cubic GaTh4Se3 (Pm-3m) | r2SCAN+rVV10 | plasma frequency: 3.98 eV | Fermi-surface rms average of v_F: 4.60 ×10⁵ m/s | electrical resistivity times electron MFP: 15.8 ×10⁻¹⁶ Ω m²
orthorhombic FeAlF5 (Immm) | PBEsol+DMFT | largest screened d-shell local moment in the paramagnetic phase: 3.927 Bohr magnetons | highest instantaneous on-site magnetic moment of the d electrons: 3.937 Bohr magnetons
tetragonal K3UF7 (I4_1/a) | r2SCAN+U | opposite-spin valence band edge below the VBM: 3.36 eV | conduction band edge splitting ΔE_c between spin channels: 0.87 eV
trigonal NiPdAu7 (P-31m) | PET-OMat-S (machine-learned potential) | average volume per atom: 17 Å³/atom
monoclinic La6CoNi2 (P2_1/c) | r²SCAN | average atomic basin volume of lanthanum from Bader analysis: 30.3 Å^3 | average atomic basin volume of cobalt from Bader analysis: 23.0 Å^3 | average atomic basin volume of nickel from Bader analysis: 27.6 Å^3
orthorhombic-I ZrO2 (Pbca), interstitial H | r2SCAN with HSE06 band edges | ε(+/-) − E_v: 4.12 eV | E_c − ε(+/-): 1.25 eV
monoclinic ZrV(PO4)2 (C2/m) | r2SCAN+U | B/G: 1.58 | compressional wave velocity: 6.69 km s⁻¹ | shear wave velocity: 3.92 km s⁻¹ | average acoustic velocity: 4.34 km s⁻¹ | Debye temp.: 566 K | κ_ph,min: 1.5 W/(m·K)
SrPb4S5 (Immm) | r2SCAN+rVV10 shifted to the HSE06 gap | real part of the refractive index for E ∥ a at 589 nm: 3.86 | refractive index n along [010] at λ = 589 nm: 4.11 | c-axis refractive index at 589 nm: 3.78
thortveitite (scandium pyrosilicate) | r²SCAN | electronic contribution to the dielectric constant from r2SCAN: 3.34
paramontroseite vanadium(IV) oxide | r²SCAN | net spin moment: 0.3 μB per atom
rhombohedral Zr2Mo2C3 (R-3m) | GGA-PBEsol | min. optical phonon freq. at Γ (imag. as negative): 103.2 1/cm | phonon-limited in-plane resistivity ρ_ab at room temperature: 36.38 micro-ohm cm | e-ph resistivity at room temperature (I ∥ c): 74.22 micro-ohm cm | total EPC strength λ: 0.696 | conduction-electron mean free path at room temperature: 4.083 nm
monoclinic CsCu2ICl2 (P2_1/m) | r2SCAN+rVV10 | density-of-states mass of conduction electrons: 0.42 m₀ | effective density of states in the conduction band at room temperature: 6.7e+18 cm^-3 | energy difference between the first and second conduction bands: 0.98 eV | effective mass (holes): 4.3 m₀ | hole DOS effective mass: 4.4 m₀ | VB effective density of states at room temperature: 2.3e+20 cm^-3
rhombohedral YHfZn17 (R3m) | r²SCAN | zz component of the Y electric-field-gradient tensor in its principal axis system: 0.58 ×10²¹ V/m² | (V_xx − V_yy)/V_zz at the Y site: 0.00 | zz component of the Hf electric-field-gradient tensor in its principal axis system: 0.24 ×10²¹ V/m² | (V_xx − V_yy)/V_zz at the Hf site: 0.00 | unsigned quadrupole coupling constant (QCC) of Hf: 19.4 MHz | highest Hf NQR frequency: 4.16 MHz
VPd2Au (P4/mmm) | rev-vdW-DF2 | min. optical phonon freq. at Γ (imag. as negative): 73.66 1/cm
monoclinic sulphuric acid (C2/c), external pressure of 3 GPa | r2SCAN+D3(BJ) | calculated bandgap: 7.4 eV
hexagonal SrMg6Zn4 (P-6m2) | r²SCAN | elastic stiffness constant C11: 78.9 GPa | elastic stiffness constant C12: 34.0 GPa | elastic stiffness constant C13: 21.7 GPa | elastic stiffness constant C33: 94.1 GPa | elastic stiffness constant C44: 33.1 GPa
ZrRhIn2 (Cmcm) | r²SCAN | bulk modulus B_0: 110 GPa
monoclinic K2ZrGe2O7 (C2/c), barium substituting for potassium (Ba_{K}) | r2SCAN with HSE06 band edges | number of unpaired spins in charge state +1: 0.00 | number of unpaired spins in charge state 0: 1 | number of unpaired spins in charge state -1: 0.00
orthorhombic Ba3HfF10 (Cmcm) | r²SCAN | average volume per atom: 16 Å³/atom
rhombohedral dibismuth tritelluride (R3m), at T = 300 K | r2SCAN+rVV10 | median speed of the phonons responsible for heat conduction along the hardest heat-flow direction: 0.89 km s⁻¹ | median τ_ph (heat carriers, lowest-κ direction): 110 ps
fluorite-type PtSn2 | MACE-MPA-0 (machine-learned potential) | average volume per atom: 24 Å³/atom; vs measured: volume = 22.19 Å³/atom (diffraction)
Mg2GeS4 (Pnma) | DD-r2SCANH with spin-orbit coupling | calculated bandgap: 4.1 eV
tetragonal Sc5PdZn4 (P4/mmm) | r²SCAN | bulk modulus B_0: 88 GPa
Ti6PdPt (Pm-3) | r²SCAN | Ti 3d contribution to N(E_F) in states per eV per Ti atom: 0.85 | Pd 4d contribution to N(E_F) in states per eV per Pd atom: 0.15 | Pt 5d contribution to N(E_F) in states per eV per Pt atom: 0.16